## K2NaBiF6 [P4/mmm]
DFT (PBEsol) results
density: 3.764 g cm⁻³
mean NN distance: 2.332 Å
lattice constant a: 4.492 Å
unit-cell parameter c: 9.274 Å
average nearest-neighbor distance at the 17-coordinate K site: 3.330 Å

## rock-salt sodium bromide [Fm-3m]
r2SCAN meta-GGA results
effective mass of electrons: 0.33 m_0

## FeV2Se4 [I-4m2]
r2SCAN+rVV10 results
largest atomic magnetic moment: 3.50 μ_B
magnetization: 0.00 T
spin polarization ratio at the Fermi energy (absolute value): 99 %
energy change from FM to the most stable non-FM ordering: -85 meV per magnetic atom

## gray antimony (Sb), -1% uniaxial strain along [1-100]
PBE+D3(BJ) results
energy relative to the unstrained structure: 0.558 meV per atom
axial stress under uniaxial loading (tensile positive): -0.581 GPa

## fluorite-type CoSi2 [Fm-3m], +2% uniaxial strain along [110]
DFT-LDA results
volume: 12 Å³/atom
expt.: unstrained CoSi2 (Fm-3m): volume = 12.87 Å³/atom (diffraction)

## NaCl-type scandium monoxide(111) surface
DFT (PBE) results
surface energy σ: 1.0 J m-2

## B1 sodium fluoride, +1% uniaxial strain along [111]
DFT (PBE) results
volume: 13 Å³/atom
expt.: unstrained NaF (Fm-3m): volume = 12.44 Å³/atom (303 K, diffraction)

## K2GdCuMo2O10 [P-1]
r2SCAN meta-GGA results
density: 4.42 g cm⁻³
formation energy ΔE_cp relative to the most competing phases: 35 meV per atom
crystal binding energy relative to isolated atoms: 5.32 eV/atom

## CsNa5S3 [P-3m1]
r2SCAN meta-GGA results
formation energy: -1.2 eV/atom

## AlB2-type NbB2 [P6/mmm]
r2SCAN meta-GGA results
volume: 9 Å³/atom

## VTiSi4 [F222]
optB88-vdW results
formation energy: -0.4 eV/atom

## AgAuI2 [C2/m]
HSE06 hybrid DFT results
theoretical direct gap E_g^dir: 3.20 eV

## CaRu2P2 [I4/mmm], on the lattice of LaRu2P2
DFT (PBEsol) results
near-Fermi-level density of states (DOS, window half-width ≈ 0.2 eV): 0.343 states/eV per atom
free-carrier plasma energy averaged over all directions: 4.046 eV
in-plane Drude plasma frequency: 3.818 eV
c-axis Drude plasma frequency: 4.467 eV
orientationally averaged ρλ figure of merit: 17.73 10⁻¹⁶ Ω m²
basal-plane ρλ: 19.33 10⁻¹⁶ Ω m²

## RbKCl2 [P4/mmm], (110) surface, 6.3 Å film
HSEsol results
surface ionization potential (IP): 7.0 eV

## Ta2VO4 [Pnnm]
r2SCAN meta-GGA results
rigidity modulus: 129 GPa
elastic modulus: 315 GPa

## NiCoMn2O6 [R3], start: r²SCAN
spin-polarised G₀W₀@r2SCAN (with PBEsol+U's spin-orbit coupling added) results
r2SCAN+G0W0 band gap with SOC: 1.57 eV
conduction band edge spin splitting (r2SCAN+G0W0 with SOC): 0.22 eV
r2SCAN+G0W0+SOC separation between the conduction band edge and the lowest unoccupied d state: 0.00 eV